DFT results

formula & symmetry & system & functional & result & measured \\
\hline
LaNi3 & R-3m & - & DFT-r2SCAN & highest magnetic moment on any atom 0.19 Bohr magnetons; magnetization 0.06 T; unsigned degree of spin polarisation at E$_{F}$ 53 %; lowest energy among non-FM spin configurations, referenced to FM 0.0 meV per magnetic atom & - \\
rock-salt CaTe & Fm-3m & -1% biaxial strain in the (001) plane & DFT-r2SCAN & calculated minimum direct band gap 3.023 eV & - \\
TlInF$_{6}$ (thallium indium fluoride) & R$\bar{3}$ & - & DFT-PBE & low-frequency dielectric constant 7.4 & - \\
Fe$_{2}$Cr$_{3}$O$_{8}$ (iron chromium oxide) & P4$_{3}$32 & - & r2SCAN+U & D$_{calc}$ 4.69 g cm⁻³; E$_{compound}$ − E$_{competing}$ phases 41 meV atom⁻¹; Fermi-level density of states 0.43 per eV per atom & - \\
Na-O defect in AlN & - & - & HSE06 with charge correction, and PBE+U band edges corrected to HSE06 & defect level position above E$_{v}$ 1.634 eV & - \\
SnTaSe$_{2}$ (tin tantalum selenide) & P$\bar{6}$m2 & - & r2SCAN+rVV10 & spectral bandwidth of optical hyperbolicity 0.22 eV; CIELAB chroma C*$_{ab}$ 10; lightness in CIE L*a*b* colour space 71; redness (a*) 6; CIE 1976 colour parameter b* 7; smallest principal value of ħω_p 2.26 eV & - \\
RuIrGeSi & P4mm & - & DFT-PBEsol & V/N 13.4 Å3/atom & - \\
rock-salt ScS & Fm-3m & at 8 GPa & DFT-r2SCAN & V/N 16.5 Å3/atom & ScS (Fm-3m) at ambient pressure: volume 17.23 Å³/atom (diffraction) \\